DFT results

With HSE, we obtain for CsIn5S8 (No. 12) an electronic permittivity of 6.05, a refractive index of 2.46, a birefringence of 0.093, a reflectance below the gap of 0.178 and an electronic polarisability of 51.2 Å³ per formula unit.
Calculations on Sr2Bi2Te5 (No. 164) with HSE yield an electronic permittivity of 11.5, a refractive index of 3.39, a birefringence of 0.683, a reflectance below the gap of 0.296 and an electronic polarisability of 60.0 Å³ per formula unit.
With r²SCAN, we obtain for lithium niobate-type zinc metagermanate an electronic permittivity of 4.30, an ionic permittivity of 13.7, a refractive index of 2.07, a birefringence of 0.025, a reflectance below the gap of 0.122 and an electronic polarisability of 5.93 Å³ per formula unit.
Calculations on Y2Ge2O7 (C2/m) with r²SCAN yield an electronic permittivity of 3.27, an ionic permittivity of 11.3, a refractive index of 1.81, a birefringence of 0.046, a reflectance below the gap of 0.083 and an electronic polarisability of 16.0 Å³ per formula unit. In experiments on Y2Ge2O7 (P41212), the refractive index is 1.84.
Calculations on SrNi2Sn2O7 (I4/mmm) with r2SCAN+U and HSE06 yield an electronic permittivity of 4.05, an ionic permittivity of 21.4, a refractive index of 2.01, a birefringence of 0.013, a reflectance below the gap of 0.113 and an electronic polarisability of 17.2 Å³ per formula unit.
With r2SCAN and r2SCAN+rVV10, we obtain for In2TeSe4 (I4/m) an electronic permittivity of 9.07, an ionic permittivity of 9.41, a refractive index of 3.01, a birefringence of 0.472, a reflectance below the gap of 0.252 and an electronic polarisability of 34.7 Å³ per formula unit.
Calculations on CdZnSe2 (No. 115) with r2SCAN and r2SCAN+rVV10 yield an electronic permittivity of 6.50, an ionic permittivity of 3.24, a refractive index of 2.55, a birefringence of 0.012, a reflectance below the gap of 0.191 and an electronic polarisability of 15.6 Å³ per formula unit.
With HSE, we obtain for Ba3CrTa2O9 (No. 12) an electronic permittivity of 4.43, a refractive index of 2.11, a birefringence of 0.035, a reflectance below the gap of 0.127 and an electronic polarisability of 26.7 Å³ per formula unit.
Calculations on Sr3Zr2O7 (No. 139) with r²SCAN (remark: has imaginary modes) yield an electronic permittivity of 3.99, a refractive index of 2.00, a birefringence of 0.014, a reflectance below the gap of 0.111, an electronic polarisability of 21.4 Å³ per formula unit and a highest polar longitudinal frequency of 745 cm-1.
Calculations on Li2TeS3 (No. 14) with HSE yield an electronic permittivity of 6.42, a refractive index of 2.53, a birefringence of 0.335, a reflectance below the gap of 0.188 and an electronic polarisability of 19.0 Å³ per formula unit.
Calculations on vanadium dioxide (No. 1) with r2SCAN+U and HSE06 yield an electronic permittivity of 7.02, an ionic permittivity of 26.9, a refractive index of 2.65, a birefringence of 0.119, a reflectance below the gap of 0.204 and an electronic polarisability of 4.85 Å³ per formula unit. Measurements on VO2 (P21/c) find an electronic permittivity of 9.7 and a refractive index of 2.76 (at 3400 nm).
Calculations on InAl3N4 (Cm) with r²SCAN yield an electronic permittivity of 4.81, an ionic permittivity of 4.29, a refractive index of 2.19, a birefringence of 0.067, a reflectance below the gap of 0.140 and an electronic polarisability of 12.4 Å³ per formula unit.
Calculations on Pb3O(BO3)F (No. 57) with r2SCAN and r2SCAN+rVV10 yield an electronic permittivity of 4.56, a refractive index of 2.14, a birefringence of 0.104, a reflectance below the gap of 0.131, an electronic polarisability of 18.9 Å³ per formula unit and a highest polar longitudinal frequency of 1283 cm-1.
With r2SCAN and r2SCAN+rVV10, we obtain for Cd4TeSe3 (No. 25) an electronic permittivity of 6.85, an ionic permittivity of 3.33, a refractive index of 2.62, a birefringence of 0.008, a reflectance below the gap of 0.200 and an electronic polarisability of 37.7 Å³ per formula unit.
Calculations on Sr2NiIrO6 (No. 1) with r2SCAN+U and PBEsol+U yield an electronic permittivity of 8.68, an ionic permittivity of 12.3, a refractive index of 2.95, a birefringence of 0.361, a reflectance below the gap of 0.243 and an electronic polarisability of 20.9 Å³ per formula unit.
Calculations on Y2AlVO6 (P21/c) with HSE yield an electronic permittivity of 4.12, a refractive index of 2.03, a birefringence of 0.014, a reflectance below the gap of 0.116 and an electronic polarisability of 13.1 Å³ per formula unit.
Calculations on Cu2InGaTe4 (No. 121) with r2SCAN and r2SCAN+rVV10 yield an electronic permittivity of 12.1, an ionic permittivity of 2.05, a refractive index of 3.48, a birefringence of 0.102, a reflectance below the gap of 0.306 and an electronic polarisability of 42.6 Å³ per formula unit.
With r²SCAN, we obtain for isokite (CaMg(PO4)F) an electronic permittivity of 2.62, an ionic permittivity of 10.7, a refractive index of 1.62, a birefringence of 0.032, a reflectance below the gap of 0.056 and an electronic polarisability of 7.62 Å³ per formula unit. In experiments on CaMg(PO4)F (C2/c), the refractive index is 1.594 (isokite, at 589 nm, monoclinic).
Calculations on anticotunnite lithium oxide with HSE yield an electronic permittivity of 2.84, a refractive index of 1.69, a birefringence of 0.009, a reflectance below the gap of 0.065 and an electronic polarisability of 2.06 Å³ per formula unit. Measurements on Li2O (Fm-3m) find an electronic permittivity of 2.68 (infrared reflectivity) and a refractive index of 1.64 (at 590 nm).
Calculations on LiTbSe2 (No. 166) with HSE yield an electronic permittivity of 6.00, a refractive index of 2.45, a birefringence of 0.204, a reflectance below the gap of 0.177 and an electronic polarisability of 13.9 Å³ per formula unit.
Calculations on strontium hafnate (No. 167) with HSE yield an electronic permittivity of 3.88, a refractive index of 1.97, a birefringence of 0.023, a reflectance below the gap of 0.107 and an electronic polarisability of 8.01 Å³ per formula unit.
Calculations on KSb2(PO4)(SO4)2 (No. 2) with HSE yield an electronic permittivity of 2.93, a refractive index of 1.71, a birefringence of 0.119, a reflectance below the gap of 0.069 and an electronic polarisability of 24.0 Å³ per formula unit.
Calculations on KNaSi2O5 (No. 14) with HSE yield an electronic permittivity of 2.35, a refractive index of 1.53, a birefringence of 0.008, a reflectance below the gap of 0.044 and an electronic polarisability of 9.02 Å³ per formula unit.
Calculations on Ag2GaBSe4 (No. 82) with HSE yield an electronic permittivity of 7.25, a refractive index of 2.69, a birefringence of 0.061, a reflectance below the gap of 0.210 and an electronic polarisability of 28.3 Å³ per formula unit.
With r2SCAN and PBEsol+U, we obtain for UFe4P12 (Im-3) an electronic permittivity of 21.2, an ionic permittivity of 13.2, a refractive index of 4.60, a birefringence of 0.000, a reflectance below the gap of 0.413 and an electronic polarisability of 48.3 Å³ per formula unit. In the lab, it shows an electronic permittivity of 17 (filled skutterudite, cubic, single crystal, infrared reflectance with Kramers-Kronig analysis).
Calculations on CuInSe2 (I-42m) with HSE yield an electronic permittivity of 6.45, a refractive index of 2.54, a birefringence of 0.006, a reflectance below the gap of 0.189 and an electronic polarisability of 15.8 Å³ per formula unit. When CuInSe2 (I-42d) is measured, the electronic permittivity is 8.1 (high frequency). When CuInSe2 (chalcopyrite, I-42d) is measured, the refractive index is 2.7 (at 1400 nm, 300 K).
With HSE06, on the structure from r2SCAN+rVV10, we obtain for Mg4MnTe5 (No. 82) an electronic permittivity of 5.15.
With HSE, we obtain for La3YSc4O12 (No. 6) an electronic permittivity of 4.25, a refractive index of 2.06, a birefringence of 0.041, a reflectance below the gap of 0.120 and an electronic polarisability of 32.4 Å³ per formula unit.
Calculations on HfOSe (No. 198) with HSE yield an electronic permittivity of 7.16, a refractive index of 2.67, a birefringence of 0.000, a reflectance below the gap of 0.208 and an electronic polarisability of 7.85 Å³ per formula unit.
With r2SCAN and r2SCAN+rVV10, we obtain for ZnInAlSe4 (No. 82) an electronic permittivity of 6.24, an ionic permittivity of 3.05, a refractive index of 2.50, a birefringence of 0.005, a reflectance below the gap of 0.183 and an electronic polarisability of 27.1 Å³ per formula unit.
With HSE, we obtain for Rb2AgTaS4 (Fddd) an electronic permittivity of 3.75, a refractive index of 1.94, a birefringence of 0.247, a reflectance below the gap of 0.102 and an electronic polarisability of 26.5 Å³ per formula unit.
With HSE, we obtain for 2H-copper scandium oxide (No. 194) an electronic permittivity of 4.65, a refractive index of 2.16, a birefringence of 0.175, a reflectance below the gap of 0.134 and an electronic polarisability of 6.67 Å³ per formula unit.